Calculated properties

Formula	Space group	Case	observed	Method	Remark	Result
Ba₂WO₅	No. 62	antimony-for-tungsten substitution, 1 in 4	-	r2SCAN	-	lattice constant a 7.449 Å; unit cell dimension b 5.745 Å; c lattice constant 11.56 Å; mean distance between the dopant and its 6 nearest neighbours 1.994 Å; volume change per atom 0.754 %
Ba₃Au₄Sb₄	No. 12	-	-	r²SCAN+rVV10	-	bulk modulus 57 GPa
Sr₂Ca₂Bi₂Se	No. 139	-	-	r²SCAN+rVV10	-	C11 90.7 GPa; C12 6.0 GPa; C13 11.9 GPa; C33 87.2 GPa; C44 15.5 GPa; C66 16.4 GPa
FePdOTe	No. 129	at 300 K	-	r2SCAN	metallic, and in good metals electrons carry most of the heat; the lattice part leaves out scattering by electrons, so may be too high	κL 3.3 W/m-K; isotopically pure lattice thermal conductivity 3.3 W/m-K; lattice thermal conductivity including grain-boundary scattering (100 nm grains) 3.0 W/m-K; lattice thermal diffusivity (D_lat) 1.5 mm²/s; constant-volume volumetric heat capacity ρc_v 2.23 MJ/(m³ K); heat-capacity-weighted mean anharmonic linewidth relative to frequency (%) 4.0
Ca₃Cr₂O₇	No. 139	-	-	r²SCAN+U	-	atomic volume 11.3 Å³/atom
IrPtGe₂	No. 31	-	-	r2SCAN	-	⟨V_Bader⟩(Ir) 18.8 Å^3; ⟨V_Bader⟩(Pt) 18.8 Å^3; ⟨V_Bader⟩(Ge) 13.1 Å^3
YbZn₂As₂	No. 164	-	-	r2SCAN	-	real part of the dielectric function at 633 nm 12; ε2 at 633 nm 4.4
Cs₃Mo₂I₉	No. 194	-	-	HSE06	-	largest unsigned sphere-projected magnetic moment among molybdenum sites 2.35 μB
BaSr₄Au	No. 15	-	-	r2SCAN	-	density ρ 3.71 g/cm³
Ag7SiF12	R-3	-	-	HSE06	-	calculated energy band gap 0.00 eV
MgS	No. 160	-	-	PET-MAD-S 1.6 (machine-learned potential)	-	lowest zone-centre optic mode frequency (negative when imaginary) 78.46 cm-1
LaAl₃(BO₃)₄	No. 155	at 600 K	-	r2SCAN	-	50% quantile of the κL-weighted phonon frequency distribution for a 100 nm grain size 128 cm-1; 90% quantile of the κL-weighted phonon frequency distribution for a 100 nm grain size 351 cm-1
Sr₃WN₄	No. 31	-	-	r2SCAN	-	peak electromechanical coupling k² of the shear thickness mode 30.4 %; maximum effective transverse piezoelectric coefficient e31,f 1.55 C/m²; highest figure of merit for piezoelectric energy harvesting 19.5 GPa
Ca₅Au₄Ga	No. 123	-	-	r2SCAN	-	optical reflectivity R at 450 nm 42 %; optical reflectivity R at 550 nm 50 %; optical reflectivity R at 633 nm 67 %; optical reflectivity R at 650 nm 71 %
SrIrO4	C2/c	-	-	r2SCAN	-	C44 41.1 GPa; C55 34.3 GPa; C66 25.4 GPa; C15 -7.1 GPa; C25 4.3 GPa; C35 -31.6 GPa
Rh3Ir	Pm-3m	+3% uniaxial strain along [001]	-	r2SCAN	without LO-TO splitting	maximum zone-center phonon frequency (no LO-TO splitting) 224 cm-1
Cs₂Tl₂Sb	No. 15	-	-	HSE06	-	calculated min. direct gap 0.52 eV
SrGaTeO₅	No. 15	-	-	r2SCAN	-	interband contribution to ε2 at 3 eV 0.14; interband contribution to ε2 at 5 eV 1.1
Rb2K3AgBr6	C2/m	-	-	r²SCAN with spin–orbit coupling	-	spin splitting ΔEVB 0.00 meV; VB spin-splitting coefficient α 0.00 eV Å; SOC-induced conduction-band spin splitting 0.00 meV; linear spin-splitting coefficient of the conduction band 0.00 eV Å
Ba₄Mn₃O₁₀	No. 64	-	ordered moment 2.23 μB (orthorhombic, zigzag chains of face-sharing trimers, powder, for Mn, neutron diffraction)	r²SCAN+U	-	maximum spin moment within an atomic sphere 2.55 μB; average spin splitting within 1 eV below the valence band maximum 0.007 eV; splitting between spin-up and spin-down bands averaged over the bottom 1 eV of empty states 0.002 eV; energy of the lowest competing magnetic order relative to the lowest altermagnetic order -0.1 meV per magnetic atom
Ag5AuZn2	Pbam	-	-	r2SCAN	-	interband contribution to ε2 at 0.5 eV 123; interband contribution to ε2 at 0.75 eV 40; interband contribution to ε2 at 1 eV 17; interband contribution to ε2 at 1.25 eV 8.5; interband contribution to ε2 at 1.5 eV 5.0; interband contribution to ε2 at 2 eV 3.6
MgPd₄Sn	No. 12	-	-	r2SCAN	-	N_4d(EF) of Pd in states/(eV·Pd atom) 0.25; N_5s(EF) of Sn in states/(eV·Sn atom) 0.11; N_5p(EF) of Sn in states/(eV·Sn atom) 0.48
SrTi4O8	P-1	(011) surface, ending in half a plane of O over half a plane of O and Ti	-	r²SCAN+U	-	calculated surface band gap 0.85 eV
SrZrO3	Cmcm	+1.8% shear strain between [100] and [001]	-	HSE06	-	mean nearest-neighbour distance 2.189 Å; smallest first-neighbour distance of oxygen 2.088 Å; largest O–ligand distance in the first coordination shell 2.098 Å
OsBr4	Pbca	-	-	r²SCAN+rVV10	-	a-axis hole effective mass 3.2 m0; hole effective mass along c 10 m0; m*h,b 27 m0
AlSbSiO₆	No. 143	-	-	r²SCAN+rVV10	-	net spin moment 0.00 μ_B/atom
La₂Pd	No. 62	-	-	r2SCAN	-	electric field gradient Vzz at Pd 8.06 ×10²¹ V/m²; EFG asymmetry parameter η at the Pd site 0.46; modulus of the palladium nuclear quadrupole coupling e²Qq/h 129 MHz; highest ν_NQR(Pd) 37.1 MHz
Sc₆MoO₁₂	No. 148	electrons as charge carriers	-	r²SCAN with spin–orbit coupling	The electrons are so heavy that they may hop rather than move in bands, which the calculation assumes	900 K Seebeck coefficient when doped to 1e+18 carriers per cubic centimeter -827 uV/K; 900 K Seebeck coefficient when doped to 1e+19 carriers per cubic centimeter -629 uV/K; 900 K Seebeck coefficient when doped to 1e+20 carriers per cubic centimeter -430 uV/K; 900 K Seebeck coefficient when doped to 1e+21 carriers per cubic centimeter -232 uV/K
Ga₃Bi₂	No. 167	-	-	r²SCAN+rVV10	-	⟨V_Bader⟩(Ga) 21.9 Å^3; ⟨V_Bader⟩(Bi) 33.3 Å^3
B1 SrS	-	p-type carriers	-	HSE06 with spin–orbit coupling	-	largest ratio of power factor to scattering time at 300 K with a thermopower of at least 100 μV/K in magnitude 9.2 ×10¹⁰ W/(m K² s)
BaGeS3	P21/c	-	-	r²SCAN+rVV10	-	C46 0.8 GPa
single-layer MoS₂/TiN(110)	-	-	-	r²SCAN+rVV10 with HSE06 band edges	this method failed a lab check: a barrier's change between two contacts, against spectra	Schottky barrier height for electrons 0.335 eV; Schottky barrier height for holes 1.742 eV